Crystal	Symmetry	Case	expt.	Method	Remark	Result
CdLiNaO2	C2/m	+0.75% biaxial strain in the (001) plane	-	r²SCAN	-	energy relative to the unstrained cell 0.594 meV/atom; mean in-plane stress, positive in tension 0.968 GPa
InNb4B2P	P-6m2	-	-	r²SCAN	metallic, and in good metals electrons carry most of the heat	bulk over shear modulus 1.62; longitudinal sound speed 6.60 km/s; transverse sound speed 3.84 km/s; mean sound speed 4.26 km/s; Debye temperature 510 K; minimum lattice thermal conductivity 1.3 W/(m K)
Hg5Se4S	R3m	-	-	r2SCAN+rVV10	-	shear modulus 12.5 GPa; Young's modulus 34.8 GPa; Poisson ratio 0.39; density 7.93 g/cm³; hydrostatic bulk modulus 54.7 GPa; universal anisotropy index 1.8
C3H5KO4	P21/c	-	-	r2SCAN+rVV10 shifted to the HSE06 gap	-	refractive index at 589 nm (at 48° from a) 1.50; refractive index at 589 nm (at 33° from c) 1.59; refractive index at 589 nm (along b) 1.62
Zn2Ru2SrC	P4/mmm	-	-	r²SCAN	-	interband ε2 (3 eV) 12; interband ε2 (5 eV) 5.5
VTiCa2O6	P2_1/m	-	-	r2SCAN+U	-	electron mass (at 14° from c) 0.73 m_e; electron mass (at 14° from the normal to the bc plane) 0.98 m_e; electron mass (along b) 3.0 m_e
Nb3Co4B7	Cmcm	-	volume 9.40 Å³/atom (diffraction)	r²SCAN	-	volume 9.2 Å³/atom
Kr	Fm-3m	-	-	MACE-MPA-0+D3(BJ) (machine-learned potential)	-	volume 49.0 Å³/atom
C11H10O2	P-1	-	-	r2SCAN+rVV10	-	energy of formation -0.20 eV/atom
RaAsH	R3m	-	-	r2SCAN+rVV10	-	field gradient Vzz (Ra) -0.69 ×10²¹ V/m²; field gradient's asymmetry (Ra) 0.00; field gradient Vzz (As) 27.7 ×10²¹ V/m²; field gradient's asymmetry (As) 0.00; quadrupole coupling size (As) 208 MHz; highest NQR line (As) 104 MHz
TiIn2RbBr6	P-1	-	-	r2SCAN+U+rVV10 shifted to the HSE06 gap	-	calculated onset above band gap 0.29 eV; onset of direct absorption at 10 per μm 3.86 eV; direct absorption at 589 nm 0.00 per μm; efficiency of an ideal solar cell 0.5 μm thick by direct absorption 7.9 %
Co5Mn2V	I4/mmm	-	-	r²SCAN	-	resistivity times mean free path along worst axis 16.1 ×10⁻¹⁶ Ω m²; spin polarisation of current 40 %
2H-WSe2	-	silicon incorporated on the selenium sublattice, in the growth that favours it most	-	r2SCAN+rVV10 with HSE06 band edges	-	formation energy with Fermi level at valence band top (charge 0) 2.65 eV; formation energy with Fermi level at valence band top (charge -1) 3.17 eV; formation energy with Fermi level at valence band top (charge -2) 4.46 eV
F-43m AlAs(100) on top of P4_2/mnm TiO2(100)	-	-	-	r2SCAN+rVV10	-	work of separation 1.02 J/m²; shortest distance across 1.77 Å; interface dipole 0.0376 eV
Na8SeS3	Pm-3m	-	-	r²SCAN	-	volume 23.5 Å³/atom
In2TeSe2	I4_1md	negative charge carriers (e⁻)	-	HSE06+SOC	-	Seebeck coefficient at 300 K (doping 1e+18 per cm³) -288 μV/K; Seebeck coefficient at 300 K (doping 1e+19 per cm³) -117 μV/K; Seebeck coefficient at 300 K (doping 1e+20 per cm³) -31 μV/K
Y6MgAg5	Immm	-	-	r²SCAN	-	interband ε2 (0.5 eV) 67; interband ε2 (0.75 eV) 52; interband ε2 (1 eV) 27; interband ε2 (1.25 eV) 13; interband ε2 (1.5 eV) 9.3; interband ε2 (2 eV) 9.1
Zn2Cu4Ca(1 0 1) surface	I4/mmm	11.7 Å film	-	SOGGA	-	work function 4.39 eV
WSe2/ZrNI van der Waals heterostructure	-	-	-	r2SCAN+rVV10 with HSE06 band edges	this method failed a lab check: barrier for holes	hole barrier from the lower sheet into the upper -0.150 eV
Ni3CoFe2	Cmmm	-	-	r²SCAN	-	resistivity times mean free path along worst axis 10.4 ×10⁻¹⁶ Ω m²; spin polarisation of current 71 %
In3CuSc12	P4/mmm	-	-	r²SCAN	-	net moment 0.37 μB/atom
Fm-3m NaCl(100) on top of P4_12_12 TeO2(100)	-	-	-	r2SCAN+rVV10	-	work of separation 0.249 J/m²; shortest distance across 2.36 Å; interface dipole 0.522 eV
Pt6Ni5Ti	Cmmm	-	-	r²SCAN	-	net moment 0.42 μB/atom
Zn7Ba2F18	P-1	-	-	r²SCAN	-	mean Bader charge (Ba) 1.77 e; mean Bader charge (Zn) 1.51 e; mean Bader charge (F) -0.78 e